Simulation summary

| formula | space group | case | measured | theory | result |
|---|---|---|---|---|---|
| Al2Ti | Cmcm | - | - | PBEsol | DOS within ~0.2 eV of E_F 0.722 states/eV per atom; polycrystalline shear modulus in the Voigt-Reuss-Hill approximation 65.37 GPa; Young's modulus E in the Hill approximation 163.6 GPa; Poisson's ratio (Voigt–Reuss–Hill average) 0.251; v_L (polycrystal) 7.433 km/s; transverse elastic wave velocity in the polycrystal 4.284 km/s |
| AlVO4 | I-4m2 | (100) surface, 7.4 Å film | - | PBE | mean nearest-neighbour distance 1.755 Å; slab thickness d between the centres of the outermost atoms 8.527 Å; min. internuclear distance 1.593 Å |
| full-Heusler NbFe2Al | Fm-3m | - | - | PBEsol | V/N 12.5 Å³/atom |
| CuAl6 | R-3 | - | - | LDA | V/N 15.0 Å³/atom |
| 2H-SiC | - | biaxial ε_∥ = +3%, (0001) plane | unstrained SiC (P63mc): volume 10.34 Å³/atom (diffraction) | PBEsol+D3(BJ) | V/N 10.9 Å³/atom |
| galena (PbS) | Fm-3m | (001) facet, 12.0-Å-thick slab | PbS (Fm-3m): surface electron affinity 4.6 eV (300 K) | HSE06 | conduction band minimum below the vacuum level 2.95 eV |
| B2 CsBr | - | under 8 GPa pressure | CsBr (Pm-3m) at ambient pressure: band gap 7.3 eV | PBE0 | calculated band-gap energy 6.04 eV |
| Pd2SBr2 | I4_1/amd | - | - | r2SCAN+rVV10 | total magnetic moment per atom 0.00 Bohr magnetons per atom |
| InScRb2O4 | P2/m | - | - | r2SCAN | m_e* 0.37 m_0 |
| Fe2K3F8 | I4/mmm | - | - | r2SCAN | density 2.77 g/cm^3; E_compound − E_competing phases 127 meV atom⁻¹; cohesive energy E_c 4.16 eV atom⁻¹ |
| rhombohedral NbLiO3 | R3c | - | a = 5.148 Å (trigonal, single crystal), density 4.644 g/cm³ (single crystal, congruent composition) | PBEsol | lattice parameter a 5.133 Å; c-axis lattice parameter 13.81 Å; density 4.674 g/cm^3; mean nearest-neighbour distance 1.917 Å |
| OsSnCrO6 | P4_2nm | - | - | r2SCAN+U | density 7.71 g/cm^3 |